DFT results

Calculations on tetragonal Pd6TiLa (P4/mmm) with r2SCAN meta-GGA yield a La 5d PDOS at EF (states/eV/La atom) of 0.22, a La 4f PDOS at EF (states/eV/La atom) of 0.031, a Ti 3d PDOS at EF (states/eV/Ti atom) of 0.72 and a Pd 4d PDOS at EF (states/eV/Pd atom) of 0.045. With r2SCAN meta-GGA, we obtain for tetragonal AlIn4Sb5 (I-4m2) a softest optical mode frequency at q = 0 (negative if unstable) of 36.65 cm⁻¹. With r²SCAN+D3(BJ), we obtain for Ca3MgCu2 (P4/mmm) (+0.5% biaxial strain in the (100) plane) a volume of 24.5 Å³/atom. With r²SCAN+U, we obtain for rhombohedral Al3FeZn2O8 (R-3m) (evaluated at temperature T = 600 K) a median heat-carrier MFP of 46 nm, a median phonon group velocity (heat-carrying modes) of 4.3 km/s and a median relaxation time τ of the heat carriers of 9.1 ps. With r²SCAN+U, we obtain for orthorhombic W2CaO6 (Pmn21) a G of 87 GPa and an elastic modulus of 221 GPa. With r2SCAN meta-GGA, we obtain for YPt7Si2 (I4/mmm) (remark: metallic, and in good metals electrons carry most of the heat) a Pugh's ratio B/G of 2.94, a longitudinal elastic wave velocity (vl) of 4.42 km/s, a transverse wave speed cT of 2.14 km/s, a mean sound velocity vm of 2.40 km/s, a θ_Debye of 283 K and a minimum lattice thermal conductivity of 0.76 W m⁻¹ K⁻¹. Calculations on tetragonal Ag2SrF8 (I-4) with r²SCAN shifted to the HSE06 gap yield an E_onset (direct absorption, α = 1/μm) of 3.84 eV, a calculated absorption onset energy minus bandgap of 0.02 eV, an E_onset (direct absorption, α = 10/μm) of 3.96 eV, a 589 nm absorption coefficient due to k-conserving transitions of 0.00 per μm and a maximum theoretical PV efficiency for a 0.5-micrometer-thick absorber (direct absorption only) of 0.2 %. Calculations on orthorhombic AgGdSrTe2Se (Cmcm) with r²SCAN+rVV10 yield a band center ε_5s − E_VBM of occupied Te states of -10.64 eV, a Te 5p orbital occupancy per atom of 4.9, a band center ε_5p − E_VBM of occupied Te states of -2.06 eV, a Se 4p orbital occupancy per atom of 4.9 and a band center ε_4p − E_VBM of occupied Se states of -2.84 eV. With r2SCAN meta-GGA, we obtain for tetragonal ScBaSi (P4/nmm) a compression modulus of 39 GPa. With GGA-PBEsol, we obtain for rhombohedral CdCN2 (R-3m) (sheared by +1.2% between the [11-20] and [0001] axes) an E(ε) − E(0) of 0.070 meV/atom and a τ of 0.141 GPa. Calculations on marcasite-type RuSb2 (Pnnm) with vdW-DF2 yield a ΔHf of -0.05 eV atom⁻¹. When it is measured, the formation enthalpy is -50.39 kJ/mol, or -0.1741 eV/atom (powder, high-temperature direct synthesis calorimetry). Calculations on Al-for-Si substitution at the abrupt interface of SiO2 with (001)-oriented Si (1.69×10¹⁴ atoms/cm²) with HSE06 hybrid DFT (remark: an idealized interface; this method failed its lab check) yield an interfacial segregation energy (Si bulk reference) of -1.17 eV. Calculations on triclinic C15H17N3O (P-1) with r²SCAN+rVV10 yield an elastic tensor component C24 of -0.2 GPa, an elastic tensor component C25 of 1.2 GPa, an elastic tensor component C26 of -3.1 GPa, an elastic tensor component C34 of 0.0 GPa, an elastic tensor component C35 of -1.6 GPa and an elastic tensor component C36 of 0.9 GPa. Calculations on orthorhombic HoSeO3Cl (Pnma) (evaluated at temperature T = 300 K) with r2SCAN meta-GGA yield a median group velocity of heat-carrying phonons along the direction of lowest thermal conductivity of 1.5 km/s and a median relaxation time of heat-carrying phonons along the lowest-κ direction of 9.4 ps. With r²SCAN+rVV10 with HSE06 band edges, we obtain for tellurium on the cadmium site in tetragonal CdMgTe2 (P-4m2) (remark: further charges may be stable) a zero-phonon transition energy for hole capture by the q = -2 defect of 1.66 eV, a Franck-Condon shift dFC for capture of a hole by a center of charge -2 of 0.39 eV, a mean phonon energy Eph for capture of a hole by the -2 charge state of 16 meV, a lower limit on the Huang–Rhys factor for hole capture by a center of charge -2 of 24.5, a classical hole capture barrier (q = -2) of 1.02 eV and a free-to-bound emission peak (radiative hole capture, initial q = -2) of 1.27 eV. With GGA-PBEsol, we obtain for trigonal PbSrTeO6 (P312) an elastic-constant Debye temperature TD of 332.9 K. Calculations on rhombohedral IrLaBa3O6 (R-3c) with HSE06 hybrid DFT yield a calculated bandgap energy of 2.92 eV. With r²SCAN+U, we obtain for NiFeTeO6 (P42nm) (at 300 K) a 50% quantile of the κL-weighted phonon frequency distribution of 92 cm⁻¹ and a 90% quantile of the κL-weighted phonon frequency distribution of 204 cm⁻¹. Calculations on Ag2W2O7 (P-1) with r2SCAN meta-GGA yield a Pugh's ratio B/G of 2.69, a longitudinal elastic wave velocity (vl) of 3.57 km/s, a transverse wave speed cT of 1.78 km/s, a mean sound velocity vm of 2.00 km/s, a θ_Debye of 249 K and a minimum lattice thermal conductivity of 0.69 W m⁻¹ K⁻¹. Calculations on Rb2PbZnF6 (Fm-3m) with PET-MAD-S 1.6 (machine-learned potential) yield a softest optical mode frequency at q = 0 (negative if unstable) of -60.44 cm⁻¹. Calculations on a (001)-oriented surface of tetragonal ZnAu7 (I4/mmm) (slab: large) with r2SCAN meta-GGA yield a r2SCAN-calculated oxygen adsorption energy ΔE_O of 2.20 eV. With r2SCAN meta-GGA, we obtain for orthorhombic ZnAgBaO3 (Cmcm) a total magnetic moment per atom of 0.00 μB per atom. Calculations on a substitutional tin impurity at the aluminum site (site 1 of 3) in monoclinic Al3Ga2In3As8 (Cm) (1-in-9 replacement) with rev-vdW-DF2 (remark: doubtful: it includes the strain energy of another functional's geometry) yield an energy of substitution of 1.37 eV. Calculations on rhombohedral NbTa2C2 (R-3m) with r2SCAN meta-GGA yield a ΔHf of -0.69 eV atom⁻¹. With r²SCAN+rVV10, we obtain for Zn2P2S6 (R-3) (at 300 K) a median heat-carrier MFP of 30 nm, a median phonon group velocity (heat-carrying modes) of 2.9 km/s and a median relaxation time τ of the heat carriers of 9.5 ps. Calculations on monoclinic In2HgCu2Se5 (Cm) with r²SCAN+SOC yield a ΔHf of -0.50 eV atom⁻¹. Calculations on 2H-GaAs with r²SCAN + SOC (remark: The undoped crystal's own electrons and holes change the coefficient by 10 μV/K or more up to 10¹⁸ per cm³ at 900 K, and the second set's often at heavier doping and lower temperature too. Those values hang on the gap, and on giving electrons and holes the same relaxation time. r2SCAN usually makes a gap too narrow. HSE06 gives these bands a gap of 1.23 eV) yield a ni(600 K) of 1.7e+15 per cm³ and a ni(900 K) of 7.8e+16 per cm³. With r2SCAN meta-GGA, we obtain for Ruddlesden–Popper Sr3V2O7 (I4/mmm) a calculated bandgap energy of 0.00 eV. With r²SCAN+U, we obtain for orthorhombic Ti2CeLaO6 (Pmn21) a volume of 12.6 Å³/atom. With r²SCAN with HSE06 band edges, we obtain for a substitutional chromium impurity at the gallium site in orthorhombic Al2Ga3P3S3 (Pmm2) (2h site at (0.5, 0.17, 0.49)) a zero-phonon transition energy for hole capture by the q = -1 defect of 1.48 eV, a Franck-Condon shift dFC for capture of a hole by a center of charge -1 of 0.27 eV, a mean phonon energy Eph for capture of a hole by the -1 charge state of 36 meV, a lower limit on the Huang–Rhys factor for hole capture by a center of charge -1 of 7.4, a classical hole capture barrier (q = -1) of 1.36 eV and a free-to-bound emission peak (radiative hole capture, initial q = -1) of 1.21 eV. With r2SCAN meta-GGA, we obtain for monoclinic Be2MgSe3 (Cc) a rate of change of the top mode's frequency with pressure of 9.8 cm-1/GPa, a γi of the highest-frequency mode of 1.29, a lowest mode Grüneisen parameter γi, excluding modes below 50 cm-1 of -0.6 and an elastic bulk modulus of 67 GPa. Calculations on a (001)-oriented surface of tetragonal NiBaS2 (P4/nmm) (top layer S, then Ba) with r2SCAN meta-GGA yield a site-projected magnetic moment of the outermost Ni atoms of 1.09 μB.